Computed values

crystal; symmetry; case; experiment; functional; remark; result
MnCoB2; Amm2; -; Co0.5Mn0.5B (alloy, Pnma): saturation moment per atom 0.4245 μB (VSM); r2SCAN; -; "magnetisation 1.24 T; spin polarisation at Fermi level -26 %"
ordered Zr0.25Ti0.75N; Pm-3m; palladium dissolved at low concentration; -; r2SCAN; "it replaces N; with a chemical potential of -2.92 eV for the replaced atom"; heat of solution from its element 1.83 eV
Si-Sr-O-N glass (cation ratio Si:Sr = 81:19, N/(N+O) = 0.38); -; -; -; r2SCAN; a learned potential made the glass; static dielectric constant 7.703
chalcopyrite cadmium tin phosphide; -; temperature: 300; thermal conductivity 14 W/(m K) (chalcopyrite, 300 K); r²SCAN+rVV10; -; lattice thermal conductivity along c at 300 K by the Boltzmann equation in r2SCAN 16.64 W/(m K)
Sr5O(AsO4)3; P63/m; -; -; r²SCAN and HSE06; -; highest polar longitudinal frequency 875 cm-1
KFe2Se3; Cmcm; calculated at 300 K; -; r2SCAN; -; "lattice thermal conductivity (a) 0.26 W/(m K); lattice thermal conductivity (b) 0.17 W/(m K); lattice thermal conductivity (c) 1.3 W/(m K)"
Mg2PdGa2; C2/m; -; -; r2SCAN; -; "plasma frequency 5.97 eV; rms Fermi velocity 9.11 ×10⁵ m/s; resistivity times mean free path 13.2 ×10⁻¹⁶ Ω m²; lowest plasma frequency 4.82 eV; highest plasma frequency 6.74 eV; resistivity times mean free path along best axis 10.5 ×10⁻¹⁶ Ω m²"
ZnIn2Te3Se; P1; indium monovacancy, Wyckoff position 1a (0.48, 0.52, 1.0); -; r²SCAN+rVV10 with HSE06 band edges; -; "zero phonon line (electron capture at charge +1) 1.06 eV; relaxation energy (electron capture at charge +1) 0.49 eV; emission peak if radiative (electron capture at charge +1) 0.56 eV; emission width at 300 K (electron capture at charge +1) 0.38 eV"
CaSn(PO4)2; C2/c; -; -; r2SCAN; -; "elastic constant (C44) 62.8 GPa; elastic constant (C55) 41.3 GPa; elastic constant (C66) 51.1 GPa; elastic constant (C15) 11.9 GPa; elastic constant (C25) 15.2 GPa; elastic constant (C35) 3.5 GPa"
Bi2OSe2; P4/nmm; -; -; r²SCAN+rVV10; -; "free path beyond which half of the heat is carried at 300 K by the Boltzmann equation in r2SCAN 5.3 nm; mean lattice thermal conductivity with one isotope of each element at 300 K by the Boltzmann equation in r2SCAN 1.85 W/(m K); share of the heat-carrying phonons' scattering that is by four-phonon collisions at 300 K by the Boltzmann equation in r2SCAN 14.9 %; lattice thermal conductivity in its best direction at 300 K by the Boltzmann equation in r2SCAN 2.56 W/(m K)"
Zr6TaIr5; Cmmm; -; -; r2SCAN; -; "absorption of a small sphere in water (400 to 700 nm) 14 μm²/μm³; absorption of a small sphere in water (700 to 1350 nm) 3.8 μm²/μm³"
Na4MgTeO6; C2; Mg vacancy, in the growth that favours it most; -; r²SCAN with HSE06 band edges; -; formation energy with Fermi level in mid gap 2.77 eV
In2SnSe4; C2/m; -; -; r²SCAN+rVV10; -; "interband onset 0.79 eV; sunlight absorbed by an opaque piece 64 %; daylight through a 10 nm film 42 %; width of hyperbolic range 0.00 eV; mean interband ε2 from 800 to 2500 nm 4.8"
Li3In2; R-3m; (0001)-plane biaxial strain: +1%, cell clamped out of plane; -; LAK; -; calculated band gap 0.00 eV
Mg3Mo; P-3m1; -; -; r2SCAN; -; "density 3.67 g/cm³; energy above competing phases 288 meV/atom; cohesive energy 2.40 eV/atom; states at Fermi level 0.42 per eV per atom"
MgMoSe4; C2/c; +3% biaxial strain in the (010) plane; -; r²SCAN+rVV10; -; "lattice constant a 7.645 Å; lattice constant b 15.01 Å; lattice constant c 6.415 Å; density 4.796 g/cm³; mean distance to the nearest neighbour 2.454 Å; shortest distance from Mo to its first shell of neighbours 2.301 Å"
Dion–Jacobson CsBa2Ta3O10; -; dysprosium-for-barium substitution; -; HSE06; 4f levels left out; "transition level above valence band (+1/0) 3.38 eV; transition level below conduction band (+1/0) 0.00 eV"
HgGa2Te3S; P1; -; -; r²SCAN+rVV10; -; "electrons per atom (filled shells, Hg 5d) 10; band centre from the valence band top (filled shells, Hg 5d) -6.74 eV; electrons per atom (filled shells, Ga 4s) 1.1; band centre from the valence band top (filled shells, Ga 4s) -7.06 eV; electrons per atom (filled shells, Ga 4p) 1.9; electrons per atom (filled shells, Te 5s) 1.7"
YRu2Ge2B; P4/mmm; -; -; r2SCAN; -; "mean Bader charge (Y) 1.74 e; mean Bader charge (Ru) -0.37 e; mean Bader charge (Ge) -0.32 e; mean Bader charge (B) -0.36 e"
MnFe2Ir; P4/mmm; -; -; r2SCAN; -; "reflectance (450 nm) 66 %; reflectance (550 nm) 66 %; reflectance (633 nm) 66 %; reflectance (650 nm) 65 %"
Pd8PtAl2; C2/m; -; -; r2SCAN; -; "mean Bader charge (Pd) -0.36 e; mean Bader charge (Pt) -0.87 e; mean Bader charge (Al) 1.87 e"
La3Rh4In7; C2/m; -; -; r2SCAN; -; "unscreened plasma energy of free electrons 3.22 eV; least unscreened plasma energy over polarisations 2.13 eV; lowest plasmon 12.16 eV; plasmonic quality −ε1/ε2 at 633 nm 0.32; sunlight absorbed by an opaque piece 39 %; daylight through a 10 nm film 27 %"
Pt8GaSi2; C2/m; -; -; r2SCAN; -; "width of hyperbolic range 0.00 eV; mean interband ε2 from 800 to 2500 nm 30"
InSiS3; P-31m; -0.5% (0001) biaxial strain; -; vdW-DF3-opt2; -; lowest optical phonon at the zone centre (negative if imaginary) 46.74 cm⁻¹